Computed values

We ran r2SCAN+rVV10 on tetragonal calcium nickel nitride in P4₂/mmc and found that its atomic volume is 14 Å³ per atom. When it is measured, the volume is 14.98 Å³/atom (diffraction).

We ran r2SCAN on monoclinic PaRuGa₂ in P2₁/m and found that its density of electronic states at εF is 0.67 per eV per atom.

When rhombohedral RbNpTeSe in R3m is calculated with r2SCAN+rVV10, the E above hull is 28 meV per atom, the cohesive energy of the solid is 4.32 eV/atom, the mass density is 6.19 g/cm^3 and the E_form (SOC) is -1.530 eV/atom.

We ran r2SCAN on orthorhombic CaMn₂C₂ in Fddd and found that its bare intraband plasma frequency ħω_p is 2.14 eV, its smallest principal Drude plasma energy ħω_p is 2.06 eV, its ħω of the lowest plasmon is 13.31 eV, its fraction of incident sunlight absorbed by an opaque specimen is 55 %, its daylight transmission at 10 nm thickness is 36 % and its spectral extent of optical hyperbolicity is 0.00 eV.

When monoclinic Np₂O₂Br₅ in C2/m is calculated with r2SCAN+U, the modulus of the Np atomic spin moment with SO coupling is 2.09 μ_B and the net spin moment with SOC is 4.78 μB per formula unit.

We ran HSE06 + spin-orbit coupling on Al₀.₁₈₇₅Ga₀.₈₁₂₅As₀.₇₅Sb₀.₂₅/GaAs, pseudomorphic on GaAs(001) and found that its conduction-band offset (GaAs minus Al₀.₁₈₇₅Ga₀.₈₁₂₅As₀.₇₅Sb₀.₂₅) is -0.176 eV, its valence-band offset (Al₀.₁₈₇₅Ga₀.₈₁₂₅As₀.₇₅Sb₀.₂₅ minus GaAs) is 0.290 eV, its theoretical band gap of Al₀.₁₈₇₅Ga₀.₈₁₂₅As₀.₇₅Sb₀.₂₅ is 1.190 eV and its theoretical band gap of GaAs is 1.304 eV.

We ran PBEsol on PdRhIn2 in P4/mmm and found that its DOS near EF (about ±0.2 eV) is 0.488 states/eV per atom, its average electron speed at the Fermi level is 5.392 10⁵ m/s, its Hill shear modulus is 38.11 GPa, its VRH-averaged elastic modulus E is 105.7 GPa, its elastic stiffness c11 is 184.0 GPa and its elastic stiffness c12 is 134.5 GPa.

We ran rSCAN on cubic Rb₂MgCdF₆ in Fm-3m and found that its theoretical energy band gap is 5.9 eV.

We ran LDA on tetragonal AgIn₃As₂Se₂ in P-4m2 and found that its frequency of the lowest Γ-point optical mode (negative values denote imaginary frequencies) is 29.98 1/cm.

When Ru2TiGe in P4/mmm is calculated with r2SCAN, the bulk modulus B is 244 GPa.

When electrons in Ba2MgF6 in I4/mmm is calculated with r2SCAN + spin-orbit coupling, the thermoelectric power (TEP) at 900 K with doping of 1e+18 per cubic centimetre is -594 uV/K, the thermoelectric power (TEP) at 900 K with doping of 1e+19 per cubic centimetre is -396 uV/K, the thermoelectric power (TEP) at 900 K with doping of 1e+20 per cubic centimetre is -208 uV/K and the thermoelectric power (TEP) at 900 K with doping of 1e+21 per cubic centimetre is -79 uV/K.

When monoclinic Sn₂GeS₄ in P2₁/c is calculated with r2SCAN+rVV10, the density of states effective mass of holes is 2.3 m₀, the effective density of states at the valence band edge at 300 K is 8.7e+19 cm⁻³ and the energy separation ΔE to the next valence band is 0.04 eV.

We ran r2SCAN on tetragonal Pd₄Se in P-42₁c (T/K = 300) and found that its cubic force at classical thermal amplitudes (% of harmonic) is 25, its percent 4-phonon contribution to τ⁻¹ of heat-carrying phonons is 10 and its coherences' conductivity κC as a percentage of total lattice thermal conductivity is 20.

We ran r2SCAN + spin-orbit coupling on Cu3SbS3 in P212121 (remark: The undoped crystal's own electrons and holes change the coefficient by 10 μV/K or more up to 10¹⁸ per cm³ at 900 K, and the second set's often at heavier doping and lower temperature too. Those values hang on the gap, and on giving electrons and holes the same relaxation time. r2SCAN usually makes a gap too narrow. HSE06 gives these bands a gap of 1.93 eV) and found that its undoped electrical conductivity over relaxation time along the a axis at 600 K is 0.00013 ×10¹⁸ per Ω m s, its undoped electrical conductivity over relaxation time along the a axis at 900 K is 0.010 ×10¹⁸ per Ω m s, its intrinsic electrical conductivity in the b direction divided by the relaxation time at 600 K is 6.2e-05 ×10¹⁸ per Ω m s, its intrinsic electrical conductivity in the b direction divided by the relaxation time at 900 K is 0.0050 ×10¹⁸ per Ω m s, its intrinsic σ/τ along c at 600 K is 0.00013 ×10¹⁸ per Ω m s and its intrinsic σ/τ along c at 900 K is 0.010 ×10¹⁸ per Ω m s.

When orthorhombic AgZn₄ in Immm is calculated with r2SCAN, the bare intraband plasma frequency ħω_p is 8.73 eV, the smallest principal Drude plasma energy ħω_p is 7.53 eV, the ħω of the lowest plasmon is 10.92 eV, the negative of the ratio of the real to the imaginary part of the permittivity at 633 nm is 1.7, the fraction of incident sunlight absorbed by an opaque specimen is 16 % and the daylight transmission at 10 nm thickness is 19 %.

When a sheet of Sn4PtS10 in C2/m (2 layers) is calculated with N12, the surface ionization potential is 6.3 eV.

We ran r2SCAN+rVV10 on monoclinic Cs₂Ga₂As₂O in C2/m and found that its energy separation ΔE to the next valence band is 0.00 eV.

We ran r2SCAN on orthorhombic cobalt monosilicide in Pnma and found that its theoretical lowest direct bandgap is 0.21 eV.

We ran r2SCAN on Ti6Rh7Ga16 in Fm-3m and found that its R at λ = 450 nm is 45 %, its R at λ = 550 nm is 58 %, its R at λ = 633 nm is 61 % and its R at λ = 650 nm is 61 %.

When rhombohedral Ti₂PbN in R-3m is calculated with rev-vdW-DF2, the DOS near EF (about ±0.2 eV) is 0.588 states/eV per atom and the average electron speed at the Fermi level is 4.421 10⁵ m/s.

We ran PBEsol on monoclinic BeAs₂ in C2/c (under biaxial strain of +1.6% in the (001) plane) and found that its atomic volume is 19 Å³ per atom.

We ran r2SCAN+rVV10 on a-Sb₀.₄₃Te₀.₃₁Ge₀.₂₆ (remark: a learned potential made the glass; its conductivities tend to be high) and found that its Cahill-Pohl lower limit to the thermal conductivity at 300 K is 0.30 W/(m K), its Cahill-Pohl lower limit to the thermal conductivity at high T is 0.30 W/(m K), its longitudinal sound speed cL is 2.58 km/s and its shear-wave velocity VS is 1.42 km/s.

We ran HSE06 + spin-orbit coupling on holes in orthorhombic Ba₂TiS₄ in Pnma and found that its thermoelectric power (TEP) at 300 K with doping of 1e+18 per cubic centimetre is 542 uV/K, its thermoelectric power (TEP) at 300 K with doping of 1e+19 per cubic centimetre is 347 uV/K, its thermoelectric power (TEP) at 300 K with doping of 1e+20 per cubic centimetre is 180 uV/K and its thermoelectric power (TEP) at 300 K with doping of 1e+21 per cubic centimetre is 85 uV/K.

When Cu2FeAlRh2O7 in R3m is calculated with r2SCAN+U+rVV10, the bulk modulus B is 197 GPa.

We ran r2SCANh, of the electrons alone, at long wavelengths on Ba3Hf2O7 in I4/mmm and found that its n_max − n_min is 0.011 and its refractive index is 1.999.

We ran r2SCAN on Mn2Rh5ZnB2 in P4/mbm and found that its nearest-neighbour bond length d(Rh–B) is 2.12 Å, its nearest-neighbour bond length d(Rh–Zn) is 2.55 Å and its nearest-neighbour bond length d(Mn–B) is 2.56 Å.

When monoclinic Cu₅In in C2/m (under biaxial strain of -3% in the (001) plane) is calculated with r2SCAN, the atomic volume is 13 Å³ per atom.

When interstitial H in SrGa2As2O7 in R32 is calculated with r2SCAN with HSE06 band edges (remark: The perfect crystal gains by a distortion that a defect or a carrier set off in another calculation, so it is probably unstable at 0 K, and these numbers are for the undistorted form), the (+/-) level relative to the valence band maximum is 3.29 eV and the (+/-) level's depth below the conduction band minimum is 2.09 eV.

We ran r2SCAN on tetragonal NbPdPtAl in P4mm and found that its (ρλ)_max (worst transport axis) is 14.9 ×10⁻¹⁶ Ω m².

We ran r2SCAN on a N vacancy complexed with a C atom occupying a N lattice site in cubic boron nitride (remark: C_N–v_N can rearrange into a lower defect) and found that its lowest obtained energy ΔE_min at 3.61 Å defect spacing and charge +2, measured from the closest-pair configuration is 0.73 eV.

We ran r2SCAN+rVV10 on triclinic C₇H₁₁NO₄S in P-1 and found that its bulk modulus B is 15 GPa.

We ran r2SCAN+rVV10 on the KHoS₂(10-14) [R-3m]/SrMg₂As₂(0001) [P-3m1] interface and found that its work of separation per unit area is 0.79 J m⁻², its shortest nearest-neighbor distance across the interface is 2.51 Å and its interfacial dipole is -0.41 eV.